Calculated properties

1. Cs₃(B₁₂H₁₂)I (R3̄m): r2SCAN (remark: without LO-TO splitting) top zone-centre optical mode 2581 cm-1
2. CdI2-type silicon(IV) sulfide, +1.5% uniaxial strain along [11-20]: PBEsol+D3 (remark: without LO-TO splitting) top zone-centre optical mode 568 cm-1 [experiment: unstrained SiS2 (bulk chain structure of edge-sharing tetrahedra, Ibam): highest zone-centre phonon = 630 cm⁻¹ (Raman)]
3. FeCuC₅N₆O (I4mm), -1.2% biaxial strain in the (001) plane: r2SCAN (remark: without LO-TO splitting) top zone-centre optical mode 2306 cm-1
4. ScInS3 (P21/m), -0.75% uniaxial strain along [010]: PET-OMat-S+D3(BJ) (machine-learned potential) (remark: without LO-TO splitting) top zone-centre optical mode 364 cm-1
5. SrBa2YTe4 (P2/m): MACE-MPA-0 (machine-learned potential) (remark: without LO-TO splitting) top zone-centre optical mode 126 cm-1
6. TlNbO3 (Fd-3m): r²SCANh (remark: without LO-TO splitting) top zone-centre optical mode 849 cm-1
7. Ba₃As₂O₆ (P1̄): r2SCAN (remark: without LO-TO splitting) top zone-centre optical mode 750 cm-1
8. Ga₅N₂As₃ (R3m): PBEsol (remark: without LO-TO splitting) top zone-centre optical mode 581 cm-1
9. ordered Ga₀.₅Al₁.₅PBi (R3m), +1.5% biaxial strain in the (0001) plane, other dimensions held: SG4 (remark: without LO-TO splitting) top zone-centre optical mode 410 cm-1
10. Pt₂AuCu (P6₃/mmc): PBEsol (remark: without LO-TO splitting) top zone-centre optical mode 246 cm-1
11. Pt₇Ni₂ (P3̄1m), +1.6% biaxial strain in the (11-20) plane: SevenNet-0 (machine-learned potential) (remark: without LO-TO splitting) top zone-centre optical mode 191 cm-1
12. Zn2SnSiP4 (I-4): r2SCAN (remark: without LO-TO splitting) top zone-centre optical mode 459 cm-1
13. Ca2ScNbO6 (P21/c): r2SCAN (remark: without LO-TO splitting) top zone-centre optical mode 793 cm-1
14. ferroelectric strontium bismuth niobium oxide: r2SCAN (remark: without LO-TO splitting) top zone-centre optical mode 885 cm-1
15. ordered TiSnTe₁.₅S₀.₅Se₂ (P1), +3.6% shear strain between [010] and [001]: SevenNet-l3i5 (machine-learned potential) (remark: without LO-TO splitting) top zone-centre optical mode 395 cm-1
16. ordered Al₀.₂Sc₀.₄In₀.₄N (Imm2): PET-OMat-S (machine-learned potential) (remark: without LO-TO splitting) top zone-centre optical mode 638 cm-1